{"formula": "3R-CuGaO2", "case": "(01-12) surface plane", "xc": "r2SCAN", "surface energy σ [J/m²]": 0.86}
{"formula": "triclinic CuTiPSe5", "sg": "P-1", "case": "native Cu interstitial (Cu(i))", "xc": "r²SCAN+rVV10 with HSE06 band edges", "zero-phonon line for hole capture in charge state 0 [eV]": 0.53, "reorganisation energy λ for hole capture by a centre of charge 0 [eV]": 0.20, "average vibrational quantum for hole capture by a center of charge 0 [meV]": 31, "lower limit of the Huang-Rhys parameter for hole capture at q = 0": 6.5, "ΔEb (classical, nonradiative hole capture, q = 0) [eV]": 0.13, "peak photon energy emitted if hole capture by the 0 charge state is radiative [eV]": 0.33}
{"formula": "monoclinic Mn5O8", "sg": "C2/m", "xc": "HSE06", "max. abs. magnetic moment per Mn atom (within atomic spheres) [μB]": 4.23, "experimental value": "ordered moment = 2.4 μB (for Mn, 9 K, neutron powder diffraction)"}
{"formula": "hexagonal NaIF2", "sg": "P6_3/mmc", "xc": "r2SCAN", "atomic volume [Å³ per atom]": 20.8}